Computed values

B1 zirconium carbide by DFT-r2SCAN → volume 13 Å³ per atom; vs expt.: volume = 12.98 Å³/atom (298 K, diffraction)
nickel zirconium chloride NiZrCl6 (R-3, No. 148) by r²SCAN+U → bulk modulus B_0 30 GPa
hexagonal nickel antimonide, -1.5% [0001] uniaxial strain by DFT-PBEsol → calculated E_g 0.0 eV
fluorite-type CoSi2 (Fm-3m), +1.5% uniaxial strain along [001], other dimensions held by PBE+rVV10L → density of states within about 0.2 eV of the Fermi energy 0.356 states/eV per atom, mean Fermi speed 7.276 10⁵ m/s, strain energy E_s 2.029 meV atom⁻¹, uniaxial stress σ (positive in tension) 3.454 GPa
Li-Zr-Pt compound LiZrPt2 (Fm-3m, No. 225) by DFT-r2SCAN → net spin moment 0.0 Bohr magnetons per atom
vacancy-ordered double perovskite potassium hexachloropalladate(IV) by r²SCAN+rVV10 → ρ_calc 2.97 g/cm^3, energy relative to competing phases -128 meV atom⁻¹, E_coh 3.04 eV per atom
rhenium ruthenium silicide ReRu3Si2 (P4/mmm, No. 123) by DFT-r2SCAN → formation energy -0.4 eV per atom
Mo2 Se1 Te3 (R3m, No. 160) by DFT-HSE06 → calculated E_g 1.2 eV
O3 Sb1 Tl1 (R-3, No. 148) by DFT-r2SCAN → conduction-band density of states effective mass 1.41 m_e, electron effective mass in the lightest direction 0.86 m_e, electron effective mass in the heaviest direction 5.01 m_e, interband spacing to the next-higher band at the electron band edge 2.25 eV, hole DOS mass 0.97 m_e, effective hole mass m_h* along the direction of smallest mass 0.52 m_e
FeB-type LaSi (Pnma) by DFT-PBEsol → volume 25 Å³ per atom; vs expt.: volume = 25.16 Å³/atom (diffraction)
lanthanum oxyiodide (LaOI) (P4/nmm, No. 129) by r²SCAN+rVV10 → lowest optical phonon frequency ω_opt(Γ) 64 cm-1, highest Γ-point phonon frequency including LO–TO splitting 523 cm-1, smallest eigenvalue of the total (electronic + ionic) static dielectric tensor 6.81
iron cobalt phosphide FeCoP (Pnma, No. 62) by DFT-r2SCAN → site magnetic moment (max.) 2.15 μ_B, magnetization 0.78 T, magnitude of the spin polarisation of the Fermi-level density of states 42 %
Li4GeO4 (P-1), -2% biaxial strain in the (001) plane by DFT-PBEsol → largest Ge–ligand distance in the first coordination shell 1.780 Å, strain perpendicular to the (001) plane 1.288 %
Ag5 Cl9 Ge2 (P-1, No. 2) by DFT-r2SCAN → ρ_calc 4.35 g/cm^3, energy relative to competing phases 76 meV atom⁻¹, E_coh 2.78 eV per atom
barium yttrium copper oxide Ba2YCuO4 (P4/mmm, No. 123) by DFT-HSE06 → calculated minimum vertical gap between the valence and conduction bands 3.32 eV
rubidium platinum germanide Rb2PtGe2 (P-3m1, No. 164) by MS2 (remark: doubtful: it includes the strain energy of another functional's geometry) → formation energy 0.0 eV per atom